Nb2CoNi3 (10-10) surface in #194, 4.1-Å-thick slab
functional: HISS
theoretical bandgap energy: 0.00 eV

C16H20MnN6O8 in P-1
functional: HSE06 hybrid DFT
theoretical bandgap energy: 2.81 eV

La3CrTi3O12 in #1
functional: HSE06 hybrid DFT
theoretical bandgap energy: 3.21 eV

Sr3P2S8 in R-3c
functional: HSE06 hybrid DFT
theoretical bandgap energy: 3.89 eV

ZnWO4 in P2/c
functional: an optimally tuned hybrid with spin-orbit coupling
theoretical bandgap energy: 4.82 eV

C18H22Al2O4Se2 in P-1, at 3 GPa
functional: rVV10
theoretical bandgap energy: 3.21 eV

Ca2Pt4Zn3In in P-4m2
functional: r2SCAN meta-GGA
theoretical bandgap energy: 0.00 eV

Ba6SbAs2P in #14
functional: HSE06 hybrid DFT
theoretical bandgap energy: 1.36 eV

HfTiN2 in #194
functional: HSE06 hybrid DFT
theoretical bandgap energy: 0.00 eV

SnSi3O8 in #5
functional: DFT-LDA
theoretical bandgap energy: 3.42 eV

Na2LiMgH5 in Cmc21
functional: HSE06 hybrid DFT
theoretical bandgap energy: 3.75 eV

MgZn3O4 in #8
functional: HSE06 hybrid DFT
theoretical bandgap energy: 3.08 eV
experimental value: MgZn3O4 (alloy, P63mc): band gap = 3.83 eV (film, optical absorption)

I-copper tungsten sulfide
functional: r2SCAN+rVV10
theoretical bandgap energy: 1.61 eV
experimental value: band gap = 2.1 eV (powder, diffuse reflectance)

SiSn (001) surface in #95, 4.5 Å thick hydrogen-passivated film
functional: LAK
theoretical bandgap energy: 2.77 eV

AuScO in P-1
functional: r2SCAN+rVV10
theoretical bandgap energy: 0.00 eV

BaAl2ZrO6 in P21/c, at 5 GPa
functional: HSE06 hybrid DFT
theoretical bandgap energy: 5.70 eV

Cd2Zn3Se2Te3 (010) surface in #8, 6.4-Å-thick slab
functional: HSE06 hybrid DFT
theoretical bandgap energy: 2.47 eV

Na2ScPuSe4 in #10
functional: HSE06 hybrid DFT
theoretical bandgap energy: 1.57 eV

CdSbO2F in P21/m
functional: HSE06 hybrid DFT
theoretical bandgap energy: 3.20 eV

VCr3 (001) surface in #63, 8.1-Å-thick slab
functional: optPBE-vdW
theoretical bandgap energy: 0.00 eV

PbSe0.743Te0.257 in #225, disordered solid solution
functional: HSE06 hybrid DFT
theoretical bandgap energy: 0.80 eV

CsK2OsO4 in I-4m2
functional: HSE06 hybrid DFT
theoretical bandgap energy: 1.78 eV

rock salt yttrium monoselenide in #225
functional: r2SCAN meta-GGA
theoretical bandgap energy: 0.00 eV
experimental value: band gap = 0 eV (a metal, no gap)

RbLuO2 in #166
functional: HSE06 hybrid DFT
theoretical bandgap energy: 5.02 eV